{"formula": "ordered Hg0.2Zn0.8Te", "sg": "I-4, no. 82", "xc": "HSE", "theoretical band gap [eV]": 1.78}
{"formula": "YAuAl", "sg": "P-6m2", "xc": "r²SCAN", "theoretical band gap [eV]": 0.00}
{"formula": "MgSrF4", "sg": "Cmc2_1, no. 36", "case": "-2% biaxial strain in the (001) plane", "xc": "GGA-PBE", "theoretical band gap [eV]": 6.82}
{"formula": "SnPtTa6", "sg": "Pm-3, no. 200", "xc": "r²SCAN", "theoretical band gap [eV]": 0.00}
{"formula": "PbPdSr4", "sg": "Pmn2_1, no. 31", "case": "-1.2% uniaxial strain along [010]", "xc": "GGA-PBE", "theoretical band gap [eV]": 0.00}
{"formula": "cubic BiK3", "sg": "Fm-3m, no. 225", "case": "at 0.5 GPa", "xc": "LDA", "theoretical band gap [eV]": 0.55}
{"formula": "Sr4N2Te", "sg": "P2/m, no. 10", "xc": "HSE", "theoretical band gap [eV]": 0.66}
{"formula": "AgAuO3", "sg": "Cc", "xc": "HSE", "theoretical band gap [eV]": 1.89}
{"formula": "YInO3", "sg": "Pnma", "xc": "HSE", "theoretical band gap [eV]": 4.28, "experiment": "YInO3 (P63cm): band gap 3.8 eV (powder, diffuse reflectance edge)"}
{"formula": "NaGeH(OH)", "sg": "R-3m", "xc": "HSE", "theoretical band gap [eV]": 2.04}
{"formula": "ZrHf2O6", "sg": "Pmn2_1, no. 31", "xc": "HSE", "theoretical band gap [eV]": 5.19}
{"formula": "PbBaF6", "sg": "R-3m, no. 166", "xc": "DD-r2SCANH with spin-orbit coupling", "theoretical band gap [eV]": 8.07}
{"formula": "Mo3Al", "sg": "Immm", "xc": "GGA-PBEsol", "theoretical band gap [eV]": 0.00, "experiment": "Mo3Al (Pm-3n): band gap 0 eV (a metal, no gap)"}
{"formula": "SrKCs2F6", "sg": "Fm-3m, no. 225", "xc": "r²SCAN", "theoretical band gap [eV]": 0.00}
{"formula": "rosiaite-type PbSb2O6", "xc": "r²SCAN", "theoretical band gap [eV]": 2.54, "experiment": "band gap 3.54 eV (powder, UV-vis diffuse reflectance)"}
{"formula": "KGeF5", "sg": "P212121", "xc": "HSE", "theoretical band gap [eV]": 7.92}
{"formula": "PbFCl-type LaSF", "case": "+3% biaxial strain in the (001) plane", "xc": "PBE0@PBE", "theoretical band gap [eV]": 3.45, "experiment": "unstrained LaSF (P4/nmm): band gap 2.71 eV (powder, diffuse reflectance)"}
{"formula": "Li2GeSiO5", "sg": "Cm, no. 8", "xc": "HSE", "theoretical band gap [eV]": 5.46}
{"formula": "K2GeAs2", "sg": "Ibam, no. 72", "xc": "HSE", "theoretical band gap [eV]": 1.57}
{"formula": "InCl", "sg": "P6_3/mmc, no. 194", "xc": "r2SCAN+rVV10", "theoretical band gap [eV]": 2.50}
{"formula": "tetragonal rutile SnO2", "case": "started as rutile", "xc": "GGA-PBEsol", "theoretical band gap [eV]": 0.88, "experiment": "band gap 3.5 eV (rutile)"}
{"formula": "InNb", "sg": "Pm-3m, no. 221", "xc": "GGA-PBEsol", "theoretical band gap [eV]": 0.00}
{"formula": "B2 AlRu", "case": "at 6 GPa", "xc": "GGA-PBEsol", "theoretical band gap [eV]": 0.00, "experiment": "AlRu (Pm-3m) at ambient pressure: band gap 0 eV (metallic, no gap)"}
{"formula": "SnCd2RbP3", "sg": "P4_2/mmc, no. 131", "xc": "HSE", "theoretical band gap [eV]": 0.00}
{"formula": "ordered Rb0.75Na0.25Br", "sg": "Pm-3m, no. 221", "xc": "r2SCAN+D3(BJ)", "theoretical band gap [eV]": 4.58}
{"formula": "Ta2Cd2O7", "sg": "Fd-3m, no. 227", "xc": "HSE", "theoretical band gap [eV]": 3.65, "experiment": "band gap 3.35 eV"}
{"formula": "hexagonal SrLiPO4", "sg": "P6_3, no. 173", "xc": "HSE", "theoretical band gap [eV]": 6.16}
{"formula": "Hf2MgCaN4", "sg": "R-3m, no. 166", "xc": "r²SCAN", "theoretical band gap [eV]": 1.16}
{"formula": "CaLiAs", "sg": "P6_3/mmc, no. 194", "xc": "r2SCAN+rVV10", "theoretical band gap [eV]": 1.32}
{"formula": "InYBa2O5", "sg": "Ima2, no. 46", "xc": "r²SCAN", "theoretical band gap [eV]": 2.32}
{"formula": "matlockite PbClF", "xc": "HSE", "theoretical band gap [eV]": 4.53, "experiment": "optical gap 4.59 eV (single crystal, transmission edge)"}
{"formula": "ordered Mo0.25W0.75S0.5Se1.5", "sg": "Pm, no. 6", "xc": "GFN1-xTB (tight binding)", "theoretical band gap [eV]": 1.31}